Computed values

With r2SCAN shifted to the HSE06 gap, we obtain for Na5SiP3 (P21/c, no. 14) a long-wavelength refractive index of 2.54, an electronic dielectric constant of 6.43, an index of refraction n for 589 nm light of 2.90, an optical birefringence (λ → ∞) of 0.071, a 589 nm birefringence of 0.194 and an absorption threshold for vertical transitions at α = 1 μm⁻¹ of 2.18 eV.
With r2SCAN+rVV10 shifted to the HSE06 gap, we obtain for Rb3K2NpS6 (C2/m, no. 12) a long-wavelength refractive index of 2.17, an electronic dielectric constant of 4.72, an index of refraction n for 589 nm light of 2.61, an optical birefringence (λ → ∞) of 0.021, a 589 nm birefringence of 0.047 and an absorption threshold for vertical transitions at α = 1 μm⁻¹ of 2.32 eV.
With r2SCAN+rVV10 shifted to the HSE06 gap, we obtain for BiAuBr6 (P-1, no. 2) a long-wavelength refractive index of 2.42, an electronic dielectric constant of 5.87, an index of refraction n for 589 nm light of 2.77, an optical birefringence (λ → ∞) of 0.509, a 589 nm birefringence of 0.836 and an absorption threshold for vertical transitions at α = 1 μm⁻¹ of 2.23 eV.
With r2SCAN+U shifted to the HSE06 gap, we obtain for Cu2FeOCl2 (Cmc21, no. 36) a long-wavelength refractive index of 2.06, an electronic dielectric constant of 4.25, an index of refraction n for 589 nm light of 2.15, an optical birefringence (λ → ∞) of 0.036, a 589 nm birefringence of 0.046 and an absorption threshold for vertical transitions at α = 1 μm⁻¹ of 2.87 eV.
With r2SCAN+rVV10 shifted to the HSE06 gap, we obtain for C4H7NO6 (P21/c) a long-wavelength refractive index of 1.59, an electronic dielectric constant of 2.51, an index of refraction n for 589 nm light of 1.60, an optical birefringence (λ → ∞) of 0.234, a 589 nm birefringence of 0.246 and an Abbe number Vd of 58.
With r2SCAN shifted to the HSE06 gap, we obtain for Y(OH)Se (P21/m, no. 11) a long-wavelength refractive index of 2.22, an electronic dielectric constant of 4.92, an index of refraction n for 589 nm light of 2.32, an optical birefringence (λ → ∞) of 0.240, a 589 nm birefringence of 0.296 and an Abbe number Vd of 17.
Calculations on Li2PbSiSe2S2 (C2) with r2SCAN shifted to the HSE06 gap yield a long-wavelength refractive index of 2.59, an electronic dielectric constant of 6.72, an index of refraction n for 589 nm light of 2.85, an optical birefringence (λ → ∞) of 0.101, a 589 nm birefringence of 0.185 and an absorption threshold for vertical transitions at α = 1 μm⁻¹ of 2.78 eV.
Calculations on Fr2OsBrClF4 (Fmm2, no. 42) with r2SCAN shifted to the HSE06 gap yield a long-wavelength refractive index of 1.71, an electronic dielectric constant of 2.91, an index of refraction n for 589 nm light of 1.75, an optical birefringence (λ → ∞) of 0.174, a 589 nm birefringence of 0.182 and an absorption threshold for vertical transitions at α = 1 μm⁻¹ of 3.28 eV.
With r2SCAN shifted to the HSE06 gap+SOC, we obtain for RbPbBr3 (Cmcm, no. 63) a long-wavelength refractive index of 2.05, an electronic dielectric constant of 4.21, an index of refraction n for 589 nm light of 2.18, an optical birefringence (λ → ∞) of 0.079, a 589 nm birefringence of 0.136 and an Abbe number Vd of 9.5.
Calculations on SrGeS3 (C2/m, no. 12) with r2SCAN+rVV10 shifted to the HSE06 gap yield a long-wavelength refractive index of 2.29, an electronic dielectric constant of 5.23, an index of refraction n for 589 nm light of 2.39, an optical birefringence (λ → ∞) of 0.179, a 589 nm birefringence of 0.209 and an Abbe number Vd of 16.
With r2SCAN shifted to the HSE06 gap, we obtain for SrZrSi2O7 (P21/c, no. 14) a long-wavelength refractive index of 1.71, an electronic dielectric constant of 2.94, an index of refraction n for 589 nm light of 1.73, an optical birefringence (λ → ∞) of 0.008, a 589 nm birefringence of 0.008 and an Abbe number Vd of 56.
With r2SCAN+rVV10 shifted to the HSE06 gap, we obtain for LiAuIn2Te4 (I-42m, no. 121) a long-wavelength refractive index of 2.98, an electronic dielectric constant of 8.88, an index of refraction n for 589 nm light of 3.51, an optical birefringence (λ → ∞) of 0.114, a 589 nm birefringence of 0.134 and an absorption threshold for vertical transitions at α = 1 μm⁻¹ of 1.08 eV.
Calculations on Na2HgZnBr6 (R32, no. 155) with r2SCAN+rVV10 shifted to the HSE06 gap yield a long-wavelength refractive index of 1.84, an electronic dielectric constant of 3.40, an index of refraction n for 589 nm light of 1.90, an optical birefringence (λ → ∞) of 0.213, a 589 nm birefringence of 0.251 and an Abbe number Vd of 20.
With r2SCAN+U shifted to the HSE06 gap, we obtain for Fr2UBr6 (Fm-3m, no. 225) a long-wavelength refractive index of 1.78, an electronic dielectric constant of 3.16, an index of refraction n for 589 nm light of 1.81, an Abbe number Vd of 28, an absorption threshold for vertical transitions at α = 1 μm⁻¹ of 3.20 eV and a calculated energy difference ΔE (absorption onset minus band gap) of 0.16 eV.
With r2SCAN shifted to the HSE06 gap, we obtain for MgTa2O6 (P321, no. 150) a long-wavelength refractive index of 2.12, an electronic dielectric constant of 4.49, an index of refraction n for 589 nm light of 2.17, an optical birefringence (λ → ∞) of 0.075, a 589 nm birefringence of 0.088 and an Abbe number Vd of 31. In the lab, MgTa2O6 (P42/mnm) shows a refractive index of 2.18 (along c, direct focusing in a polarizing microscope).
Calculations on Tl2USe2S2 (Immm, no. 71) with r2SCAN shifted to the HSE06 gap+SOC yield a long-wavelength refractive index of 3.93, an electronic dielectric constant of 15.4, an index of refraction n for 589 nm light of 3.03, an optical birefringence (λ → ∞) of 0.807, a 589 nm birefringence of 0.586 and an absorption threshold for vertical transitions at α = 1 μm⁻¹ of 0.81 eV.